At the r2SCAN with HSE06 band edges level, N replacing O (N_O) in Ag1 As1 O6 Te1 (P-31c) shows a charge-state transition level (0/-) referenced to the VBM of 1.31 eV and a charge-state transition level (0/-) under the CBM of 0.80 eV.
At the r2SCAN+rVV10 level, Au2 Te3 Zr1 (P2_1/m) shows an energy per unit area required to peel a layer from the bulk of 21.7 meV/Å², an E_exf of 86 meV per atom, a work function of the layer of 4.27 eV, a geometric thickness of one layer (without vdW radii) of 4.04 Å and a basal spacing of the crystal of 6.93 Å.
According to DD-RSH-CAM, La replacing Ba (La_Ba) in Ba1 Pt2 S3 (P4_12_12) has a charge-state transition level (+/0) referenced to the VBM of 2.44 eV and a charge-state transition level (+/0) under the CBM of 0.05 eV.
According to r²SCAN, Y3Mg3Cu2Ga (P-62m) has an orbital-resolved DOS at EF for Y 4d (eV⁻¹ per Y atom) of 1.08, an orbital-resolved DOS at EF for Cu 3d (eV⁻¹ per Cu atom) of 0.076, an orbital-resolved DOS at EF for Ga 4s (eV⁻¹ per Ga atom) of 0.013 and an orbital-resolved DOS at EF for Ga 4p (eV⁻¹ per Ga atom) of 0.77.
At the r2SCAN+rVV10 level, Ba2 S6 Se1 (P-1) shows an average Bader charge of Ba of 1.50 e, an average Bader charge of Se of -0.46 e and an average Bader charge of S of -0.42 e.
According to r²SCAN, the 99Ru Mössbauer spectrum of LaMgRu (C2/m) has a Ru isomer shift δ (vs. Ru metal) of -0.04 mm/s, an eQV_zz(Ru) of 1.00 mm/s, a ruthenium electric field gradient (Vzz) of 12.9 ×10²¹ V/m² and a η of the EFG at Ru of 0.11.
According to Boltzmann equation in r2SCAN+U, with Al's mass set to 52, Al1 Cr1 O3 (R3c) (temperature: 600, mass of: Al, mass: 52.0) has a mean fractional linewidth ⟨Γ/ω⟩ at T = 600 K from the phonon BTE (r2SCAN+U, one element assigned a different mass) of 1.86 %, an interband tunnelling share of the lattice thermal conductivity at 600 K (Boltzmann equation, r²SCAN+U, modified mass for one element) of 4.44 %, a proportion of heat-carrying phonon scattering caused by 4-phonon interactions at 600 K (Peierls-Boltzmann equation, r2SCAN with a Hubbard U correction, one element assigned a different mass) of 5.7 % and a mean free path Λ50 at which the normalised cumulative κ_lat reaches 0.5 (r²SCAN+U BTE, one element's mass modified, T = 600 K) of 28.9 nm.
At the r2SCAN + spin-orbit coupling level, Ir1 Ni5 Pt6 (Immm) shows a magnetic anisotropy energy density of 2.07 MJ/m³, a MCA energy of 0.35 meV per magnetic atom, a μ₀H_a of 10 T, a hardness parameter κ of 3.09, a theoretical (BH)_max of 54 kJ/m³ and a spin contribution to the magnetization of 0.52 T.
According to DD-RSH-CAM with spin-orbit coupling, K3Ta3O6(BO3)2 (P-62m) has a calculated band gap of 5.73 eV. As measured, it has a band gap of 4.0 eV (powder, polymerisable complex gel synthesis).
At the r2SCAN+rVV10 level, the TiAl(110)/BaAgP(10-10) interface (remark: this method failed a lab check: work of separation) shows an ideal work of separation of 1.25 J m⁻².
According to GGA-PBEsol, rutile HfO2 (P42/mnm) has an average volume per atom of 12.5 Å³ per atom. Experimentally, HfO2 (P21/c) has a volume of 11.53 Å³/atom (diffraction).
At the r²SCAN level, Ga3 Hf3 Mo2 (P6_3/mcm) shows a magnitude of CQ(Mo) of 4.05 MHz, a highest nuclear quadrupole resonance frequency of molybdenum of 1.22 MHz, a gallium electric field gradient (Vzz) of 5.64 ×10²¹ V/m², a η of the EFG at Ga of 0.41, a magnitude of CQ(Ga) of 23.3 MHz and a highest nuclear quadrupole resonance frequency of gallium of 12.0 MHz.